First-principles data

According to HSE06+SOC, electrons as charge carriers in AlCa3As3 in #62 has a Seebeck coefficient at 900 K and a carrier concentration of 1e+18 cm⁻³ of -550 μV K⁻¹, a Seebeck coefficient at 900 K and a carrier concentration of 1e+19 cm⁻³ of -353 μV K⁻¹ and a Seebeck coefficient at 900 K and a carrier concentration of 1e+20 cm⁻³ of -167 μV K⁻¹.
According to DFT-r2SCAN, Cd2CuF8 in #12 has a conduction-band effective mass of 11.00 mₑ.
At the DFT-r2SCAN level, Rh2Mo in #63 shows a net spin moment of 0.0 μB/atom.
According to r2SCAN and r2SCAN+rVV10, 3R-MoTe2 in R3m (remark: signs depend on the cell's orientation) has an electro-optic coefficient r33 of 2.83 pm/V, an electro-optic coefficient r51 of 0.18 pm/V, an electro-optic coefficient r22 of -0.11 pm/V and an electro-optic coefficient r13 of 0.08 pm/V.
According to r2SCAN+rVV10, CaSr2Te3 in #71 (at 300 K) has a κ_L along a in a single 100 nm grain of 4.4 W m⁻¹ K⁻¹, a lattice thermal conductivity κ_L of an individual 100 nm crystallite along the b axis of 5.2 W m⁻¹ K⁻¹ and a lattice thermal conductivity κ_L of an individual 100 nm crystallite along the c axis of 3.8 W m⁻¹ K⁻¹.
At the DFT-PBEsol level, Li3H3ICl2Br3 in #8 (remark: doubtful) shows a harmonic mean of the directional hole effective masses of 0.556 mₑ.
At the DFT-r2SCAN level, Sc2Co2Ga in Immm shows a ρλ product along the least favorable axis of 39.1 ×10⁻¹⁶ Ω m².
At the r2SCAN+rVV10 with HSE06 band edges level, interstitial Se (Se_i) in rock-salt strontium selenide shows an E_ZPL (electron capture, initial charge +1) of 2.70 eV, a lattice relaxation energy for electron capture by the +1 charge state of 0.42 eV, a vertical emission energy for radiative electron capture by the +1 state of 2.28 eV and a 300 K emission peak width (FWHM) for capture of a CBM electron by the +1 charge state of 0.35 eV.
According to vdW-DF3-opt2, the (101) surface of Ta2Ge in I4/mcm (10.0 Å film) has an average DOS within approximately ±0.2 eV of the Fermi level of 0.760 states/eV per atom.
At the r2SCAN+SOC level, W2NiB2 in Immm shows an average DOS within approximately ±0.4 eV of the Fermi level of 0.274 states/eV per atom.
According to a hydrogen-like model (on r2SCAN's band mass), a substitutional K impurity at the Ba site (K_Ba) in Tm2BaTe4 in #62 (remark: a hydrogen-like estimate; 4f levels left out) has a HSE06 acceptor ionisation energy of the defect, measured from the top of the valence band of 0.03 eV and a distance of the deepest charge transition level from the closer band edge, calculated with HSE06 of 0.03 eV.
At the r2SCAN+rVV10 level, SnAg2BaSe3S in #1 shows a max. phonon frequency of 351 1/cm, a highest zone-center longitudinal optical phonon frequency of 351 1/cm, an average phonon frequency of 123 1/cm, a Debye temperature from the mean phonon frequency of 237 K, a maximum phonon gap of 83 1/cm and an E_ZPE of 22.9 meV atom⁻¹.
According to MACE-MPA-0 (machine-learned potential), Ag3Pt2Sc2Hf in #38 (at 5 GPa) has a V/N of 18 Å^3/atom.
According to r2SCAN with HSE06 band edges, Zr on Pr's site in LiPrO2 in P21/c (remark: further charges may be stable) has a ZPL energy for hole capture by the 0 charge state of 4.14 eV, a d_FC (hole capture, initial charge state 0) of 1.09 eV, an average phonon energy for hole capture in charge state 0 of 56 meV, a lower bound on the HR factor for hole capture at charge 0 of 19.3, a classical nonradiative hole-trapping barrier (defect charge 0 before capture) of 2.15 eV and a PL band maximum ħω_max for radiative capture of a VBM hole in charge state 0 of 3.05 eV.
At the DFT-r2SCAN level, TlTa3O6(SeO3)2 in P-3m1 shows a Tl 6s electron count per atom (filled states) of 2.0, a DOS-weighted average of E − E_VBM over occupied Tl 6s states of -2.19 eV, a Tl 6p electron count per atom (filled states) of 0.4, a DOS-weighted average of E − E_VBM over occupied Tl 6p states of -2.00 eV, a Ta 5d electron count per atom (filled states) of 2.3 and a DOS-weighted average of E − E_VBM over occupied Ta 5d states of -3.77 eV.
According to r2SCAN+rVV10, Bi12Rh4La in #204 has a perceptual lightness L* of 83, an a* value of 1, a b* of 3 and a CIELAB chroma of 3.
According to r2SCAN+U, CoAgPO4 in #82 has an n-type DOS effective mass of 0.50 mₑ, an effective density of states at the conduction band edge at 300 K of 8.8e+18 cm⁻³, a separation between the lowest conduction band and the next one of the same spin of 1.27 eV, a m_h* of 3.2 mₑ, a valence band DOS mass of 2.7 mₑ and a N_v at 300 K of 1.1e+20 cm⁻³.
At the DFT-r2SCAN level, Zr4GaS8 in #216 shows an unscreened plasma energy of the conduction electrons of 2.90 eV, a lowest plasmon excitation energy of 1.49 eV, a width of the transparent window on the high-energy side of the plasmon of 0.00 eV, a solar absorptance α_s (opaque) of 65 %, a VLT (10 nm film) of 83 % and a mean imaginary part of the interband dielectric function from 800 to 2500 nm of 8.5.
According to r2SCAN+D3(BJ)-ATM, hexagonal gallium(III) phosphide (-0.75% biaxial strain in the (10-10) plane) has a softest optical mode frequency at q = 0 (negative if unstable) of 78.93 1/cm, a one-third of the trace of the high-frequency dielectric tensor of 9.111 and an orientationally averaged refractive index in the long-wavelength limit of 3.018. In experiments on unstrained GaP (F-43m), the electronic permittivity is 9.1 (300 K) and the refractive index is 3.36 (at 640 nm).
According to r2SCAN+U, RhCrO4 in #14 has a site-projected magnetic moment of Cr of 1.94 Bohr magnetons and a site-projected magnetic moment of Rh of -0.49 Bohr magnetons.
At the DFT-r2SCAN level, Y2ScInN4 in P4mm (-1% biaxial strain in the (001) plane) shows an E_strain of 3.035 meV atom⁻¹ and an average in-plane stress (σ_xx + σ_yy)/2 (tensile > 0) of -3.436 GPa.
According to DFT-HSE06, zircon-type thulium vanadate (remark: 4f levels left out) has a calculated E_g of 4.5 eV. When it is measured, the band gap is 3.7 eV (optical measurement).
At the DFT-r2SCAN level, Sc2Ir3Al9 in Cmcm shows a V/N of 16 Å^3/atom.
According to PBEsol+D3, C4H10N2O2 in Pnma (+1.6% biaxial strain in the (100) plane) has a harmonic mean of the directional hole effective masses of 3.247 mₑ.
At the r2SCAN+rVV10 level, Ba(110) on Mo2C(111) (ζ-Fe2N structure) shows a work of separation (WoS) of 1.95 J m⁻², an effective work of adhesion min(W_sep, 2γ_metal) of 0.80 J m⁻², a contact angle (CA) of 0 degrees and a vertical distance across the interface of 1.82 Å.
According to DFT-r2SCAN, PtBaP2 in #10 has a mass per unit volume of 6.987 g/cc, a mean NN distance of 2.526 Å, a lattice parameter a of 4.583 Å, a b of 3.918 Å, a c lattice constant of 5.282 Å and an angle between the a and c axes of the conventional cell of 98.80 degrees.
At the DFT-r2SCAN level, SrZnSi in P63/mmc shows a magnitude of C_Q(Zn) of 35.2 MHz, a highest nuclear quadrupole resonance frequency of zinc of 10.6 MHz, a main component V_zz of the EFG tensor at Si of -0.44 ×10²¹ V/m² and an asymmetry parameter of the electric field gradient at Si of 0.00.
At the DFT-r2SCAN level, Na2BeF4 (sodium fluoroberyllate) in #40 shows a V/N of 12 Å^3/atom. Measurements on Na2BeF4 (P21/c) find a volume of 12.51 Å³/atom (diffraction).
At the DFT-HSE06 level, RhLiNa2H6 in #164 (+0.8% biaxial strain in the (0001) plane) shows a softest optical mode frequency at q = 0 (negative if unstable) of 69.74 1/cm.
According to DFT-r2SCAN, electron self-trapping in ordered Sc2Se0.5S2.5 in #12 (remark: no self-trapped carrier was found) has an E_ST of 0.00 eV.
According to r2SCAN+SOC, holes in LiBaAs in P-6m2 (remark: The undoped crystal's own electrons and holes change the coefficient by 10 μV/K or more up to 10¹⁸ per cm³ at 900 K, and the second set's often at heavier doping and lower temperature too. Those values hang on the gap, and on giving electrons and holes the same relaxation time. r2SCAN usually makes a gap too narrow. HSE06 gives these bands a gap of 1.20 eV) has a (S²σ/τ)_max at T = 300 K subject to abs(S) ≥ 100 μV/K of 6.5 ×10¹⁰ W/(m K² s).
According to DFT-r2SCAN, Ni2CoSb6 in #162 has a bulk modulus B_0 of 100 GPa.